tetragonal Al2BLaMn2 (P4/mmm, No. 123) / r²SCAN / bulk modulus 91 GPa
Li4WO5 (I4) / r²SCAN / bulk modulus 77 GPa
B2 PuTe / SevenNet-0 (machine-learned potential) / bulk modulus 63 GPa [lab value: PuTe (Fm-3m): bulk modulus = 34 GPa (high-pressure X-ray diffraction)]
Rb3BS3 (P21/c) / r2SCAN+rVV10 / bulk modulus 18 GPa
tetragonal CuIr2Pt (P4/mmm, No. 123) / HSEsol / bulk modulus 299 GPa
tetragonal Cd4S2SeTe (I-42m, No. 121) / r²SCAN / bulk modulus 52 GPa
tetragonal Au3CaSc2 (P4/mmm, No. 123) / r²SCAN / bulk modulus 89 GPa
cubic Nb2RuTa (F-43m, No. 216) / r²SCAN / bulk modulus 225 GPa
orthorhombic La2Pd5Zn5 (Pmmm, No. 47) / r²SCAN / bulk modulus 109 GPa
SrP (P-62m) / r2SCAN+rVV10 / bulk modulus 50 GPa
L12 CuNi3 / r²SCAN / bulk modulus 206 GPa
K3NaMo2O8 (P-3m1) / r²SCAN / bulk modulus 32 GPa
hexagonal BLiPt3 (P-62m, No. 189) / r²SCAN / bulk modulus 195 GPa
tetragonal Al3CuPd4 (P4/mmm, No. 123) / r²SCAN / bulk modulus 171 GPa
cubic Cr3Pt (Pm-3n, No. 223) / r²SCAN / bulk modulus 123 GPa
orthorhombic Ni2S2Sc7 (Imm2, No. 44) / r²SCAN / bulk modulus 88 GPa